Calculated properties

crystal	symmetry	functional	bulk modulus [GPa]	measured
ordered Ta0.4Nb0.6N	P-6m2	PET-OMat-S (machine-learned potential)	328	-
Mn2Ni9Bi	P4/mmm	r²SCAN	172	-
rocksalt PbS	-	r2SCAN+rVV10	61	bulk modulus 58.6 GPa (galena, single crystal, 298 K, adiabatic)
ordered Hf0.5Zr0.5NiCuAl	P-4m2	r²SCAN	157	-
C12H15ClN2O2S	P-1	r2SCAN+rVV10	14	-
InSbSe3	P2_1/m	r2SCAN+rVV10	35	-
Sc6Sn2N	Fm-3m	r²SCAN	87	-
NiAs-type MgS	-	r2SCAN+rVV10	81	MgS (Fm-3m): bulk modulus 78.9 GPa (powder, high-pressure equation of state)
Y4ZnGe3	Pmm2	r²SCAN	80	-
Co2AlGe	P4/mmm	r²SCAN	195	-
IrAl5	I4/mcm	r²SCAN	119	-
Ti5FeCo6	Immm	r²SCAN	167	-
BaSn7S8	Cm	r²SCAN	29	-
Mg2AgGaS4	I-42m	GGA-PBEsol	64	-
CaMgPdGe2	I-4m2	r²SCAN	78	-
ZrW2B6	R-3m	r²SCAN	298	-
CoNi2	Pm	r²SCAN	221	-
AsIn2AlO6	R3	CHGNet 0.3.0 (machine-learned potential)	71	-
ScNaS2O8	C2/m	MACE-MPA-0 (machine-learned potential)	33	-
Sr2AlO3F	P4/nmm	r²SCAN	118	-
FeCoGa	P-3m1	r²SCAN	155	-
Sc2RuAl3	P6_3/mmc	r²SCAN	119	-
ScPdAs	F-43m	PET-OMat-S (machine-learned potential)	98	-
ScPd5Al4	P4/mmm	r²SCAN	158	-